Computed values

La5NO2Se4 (C2/m) was studied in DFT-PBEsol, where its formation enthalpy equals -2.46 eV/atom.
LaCo4B (P6/mmm) was studied in DFT-r2SCAN, where its formation enthalpy equals -0.10 eV/atom.
Ca1 Ga3 Ir2 (Cmcm) was studied in DFT-r2SCAN, where its formation enthalpy equals -0.63 eV/atom.
Within DFT-r2SCAN, Cu1 Rb1 S4 Sm2 (Cmcm) is found to have a formation enthalpy of -1.91 eV/atom.
Ge2 Pt1 Sr1 (R-3m) was studied in DFT (LDA) (remark: doubtful: it includes the strain energy of another functional's geometry), where its formation enthalpy equals -0.74 eV/atom.
Ba4 Cu1 Pd2 (Cm) was studied in DFT-r2SCAN, where its formation enthalpy equals -0.33 eV/atom.
CsRbNa2SeS (Imm2) was studied in MS2 (remark: doubtful: it includes the strain energy of another functional's geometry), where its formation enthalpy equals -1.19 eV/atom.
Ga1 P1 Sb1 Sr2 (P21/m) was studied in r²SCAN+rVV10, where its formation enthalpy equals -0.97 eV/atom.
Within DFT-r2SCAN, Li5IrO4 (C2/m) is found to have a formation enthalpy of -1.77 eV/atom.
Within r²SCAN+D3(BJ), CaSi2 (P42/mnm) (remark: doubtful: it includes the strain energy of another functional's geometry) is found to have a formation enthalpy of 0.36 eV/atom. When CaSi2 (6-layer polytype, R-3m) is measured, the formation enthalpy is -113.4 kJ/mol (powder, 298 K, Knudsen effusion mass spectrometry and microbalance).
Within DFT-PBEsol, I6 In2 K3 Tl1 (Cm) is found to have a formation enthalpy of -1.09 eV/atom.
Within r²SCAN+rVV10, Au1 Br6 In1 Tl2 (P1) is found to have a formation enthalpy of -0.79 eV/atom.
Within DFT-r2SCAN, Mg13 Pt2 (P-1) is found to have a formation enthalpy of -0.29 eV/atom.
Within r²SCAN+U, Cu3 Fe1 O16 P4 (Pm) is found to have a formation enthalpy of -1.79 eV/atom.
Au1 Pt1 Rh1 Zr1 (Pmmm) was studied in RPA@r²SCAN, where its formation enthalpy equals -0.81 eV/atom.
Within MS2, Fe6 Si1 Zn1 (P-6m2) (remark: doubtful: it includes the strain energy of another functional's geometry) is found to have a formation enthalpy of -0.08 eV/atom.